- TiHfO₄ (C2/c): r2SCAN formation energy from the elements -3.58 eV/atom; vs expt.: TiHfO4 (orthorhombic alpha-PbO2 type, disordered, Pbcn): formation enthalpy = -2034 kJ/mol (powder, 298 K, oxide-melt solution calorimetry with tabulated oxide enthalpies)